Within r²SCAN+rVV10, Sr2ZnSb2 (strontium zinc antimonide) in No. 72 is found to have a mean atomic volume of 31 Å³ per atom.
AlB2N2As in No. 42 was studied in rev-vdW-DF2, where its mean atomic volume equals 12 Å³ per atom.
Within DFT-r2SCAN, ErZn3P3 (erbium zinc phosphide) in No. 194 is found to have a mean atomic volume of 19 Å³ per atom.
ScRu4B4 (scandium ruthenium boride) in No. 142 was studied in DFT-r2SCAN, where its mean atomic volume equals 11 Å³ per atom.
Hf4NiPd7Sn4 intermetallic in No. 215 was studied in BEEF-vdW, where its mean atomic volume equals 18 Å³ per atom.
A random alloy of (Bi0.8665Ga0.1335)2Te3 in No. 166 was studied in r²SCAN+rVV10, where its mean atomic volume equals 35 Å³ per atom.
Within DFT-r2SCAN, Ti3Cu3N (titanium copper nitride) in No. 227 is found to have a mean atomic volume of 12 Å³ per atom.
Pt7Ni5 intermetallic in No. 25 ((010) biaxial strain, ε = -2%) was studied in DFT-r2SCAN (remark: doubtful), where its mean atomic volume equals 13 Å³ per atom.
In2CuO4 (indium copper oxide) in No. 139 was studied in DFT-PBEsol, where its mean atomic volume equals 11 Å³ per atom. Measurements on In2CuO4 (I4/mmm) find a volume of 13.51 Å³/atom (diffraction).
Fe2SnCl8 (iron tin chloride) in No. 12 was studied in r²SCAN+U+rVV10, where its mean atomic volume equals 28 Å³ per atom.
La2RhCu2 intermetallic in No. 12 was studied in DFT-r2SCAN, where its mean atomic volume equals 23 Å³ per atom.
K4SiGeAs4 in No. 23 was studied in PBEsol+D3(BJ), where its mean atomic volume equals 28 Å³ per atom.